Formula; Symmetry; Case; Theory; Remark; Volume per atom [Å^3/atom]; observed
Li₂Na₂Cl₃Br; P4/mmm; -; BEEF-vdW; -; 21.5; -
Zn₂KBO₃Cl₂; R32; -; SevenNet-l3i5+D3(BJ) (machine-learned potential); -; 20.6; -
C₈H₆CrO₄; P1̄; -; r2SCAN+rVV10; -; 10.9; volume = 11.65 Å³/atom (137 K, diffraction)
beta-SiC; -; -; LAK; -; 10.4; volume = 10.35 Å³/atom (diffraction)
RuNi₃Sr₂Ge₄; C222; -; HSE06; -; 18.1; -
AgBaAsTe₃; P2₁/m; -; r2SCAN+rVV10; -; 30.5; -
Cd₄S₂SeTe; R3m; +0.75% uniaxial strain along [1-100]; PBEsol; -; 27.8; -
CsCl-type InPd; -; -2% biaxial strain in the (111) plane; TM; -; 16.8; -
Co₁₂Mo₂WTa; P6̄m2; +1% biaxial strain in the (0001) plane; EAM (force field); -; 12.3; -
C5N4; R3c; at 2 GPa; rev-vdW-DF2; -; 12.4; -
SnCsFBr₂; P2₁/m; -; PET-MAD-S 1.6+D3(BJ) (machine-learned potential); -; 30.7; -
Re₂TaB; Cmcm; -; PBEsol; -; 12.9; -
CoZr4N5; I4/m; spins alternating (101) planes; PBEsol; -; 11.4; -
Sr₂Ba; Immm; -; r2SCAN; -; 60.3; -
Nd(HCO2)3; R3m; -; r2SCAN; -; 10.2; volume = 10.12 Å³/atom (296 K, diffraction)
CoSbS₃; Pnma; -; r2SCAN; -; 18.9; -
Nb₂TaHf; P4/mmm; -; r2SCAN; -; 19.1; -
Zn₂Ca₂Ge₃; Cmcm; -; r2SCAN; -; 20.2; -
K2S; Fm-3m; -; SCAN; -; 33.4; volume = 33.65 Å³/atom (diffraction)
HfTi2N3; Pnma; -; r2SCAN; -; 10.3; -
Re₃N; P6̄m2; -; rMS-RPBEl; -; 12.2; -
wolframite-type VInO₄; P2/c; +2.4% biaxial strain in the (001) plane; r2SCAN; -; 11.3; unstrained VInO4 (Cmcm): volume = 13.53 Å³/atom (diffraction)
Sr2CrPuO6; P-1; -; r2SCAN+U; -; 13.3; -
Ir₂Ti₄Si₃Ge; Amm2; -; r2SCAN; -; 14.8; -
CeNi4Al; Cmmm; -; r2SCAN; -; 14.0; -
CoHf₄P; P4/mcc; -2.25% uniaxial strain along [001]; r2SCAN; -; 17.5; -
alpha-MnSO₄; -; -; PBEsol; -; 12.0; volume = 12.09 Å³/atom (diffraction)
Al₃Li; R3̄m; -; r2SCAN; -; 16.2; -
NbMo3SSe7; Pm; -; GFN1-xTB (tight binding); doubtful: it relaxed to a cell whose proportions differ from the given one's by over 8%; 19.0; -
GaSb; R3̄m; -; PBEsol; -; 28.8; -
GaCrGe; P4/nmm; -; r2SCAN; -; 16.0; -
Pt₃Pd₄La₂; Fmmm; -; r2SCAN; -; 18.9; -